Task: estimate the DFT-r2SCAN result for RbLiN₂ [Pmmm, no. 47].
Answer: maximum local magnetic moment 0.15 μ_B, spontaneous magnetization 0.00 T, abs(P(EF)) 0.00 % and energy advantage of parallel spin alignment over the best alternative arrangement -18 meV per magnetic atom

Task: estimate the r2SCANh result for Mo₂O₃ [R-3c, no. 167].
Answer: maximum local magnetic moment 0.96 μ_B and spontaneous magnetization 0.00 T

Task: estimate the DFT-HSE06 result for MnAl₄O₈ [P2₁/c, no. 14].
Answer: maximum local magnetic moment 2.57 μ_B, spontaneous magnetization 0.00 T and energy advantage of parallel spin alignment over the best alternative arrangement -19 meV per magnetic atom

Q: What does DFT-HSE06 give for LiCr₃O₈ [C2/m, no. 12]?
A: The maximum local magnetic moment is 2.39 μ_B, the spontaneous magnetization is 0.00 T and the energy advantage of parallel spin alignment over the best alternative arrangement is -3 meV per magnetic atom.

Task: estimate the r2SCAN+U result for NiVO4 [C2/c] (remark: the magnetic order is undecided).
Answer: maximum local magnetic moment 1.07 μ_B, spontaneous magnetization 0.17 T and energy advantage of parallel spin alignment over the best alternative arrangement 0.6 meV per magnetic atom

Task: estimate the r2SCAN+U result for cubic CsFeO₂.
Answer: maximum local magnetic moment 3.64 μ_B, spontaneous magnetization 0.00 T and energy advantage of parallel spin alignment over the best alternative arrangement -399 meV per magnetic atom
As measured, CsFeO2 (Pbca) has an ordered moment of 3.9 μB (for Fe, neutron powder diffraction).

Task: estimate the DFT-r2SCAN result for ZrVZn [Imm2].
Answer: maximum local magnetic moment 0.92 μ_B, spontaneous magnetization 0.00 T and abs(P(EF)) 0.00 %

Q: What does DFT-r2SCAN give for CuAlCr₄S₈ [F-43m, no. 216]?
A: The maximum local magnetic moment is 2.74 μ_B, the spontaneous magnetization is 0.00 T and the energy advantage of parallel spin alignment over the best alternative arrangement is -3 meV per magnetic atom.
Experiment gives it an ordered moment of 2.2 μB (for Cr, 2 K, powder neutron diffraction).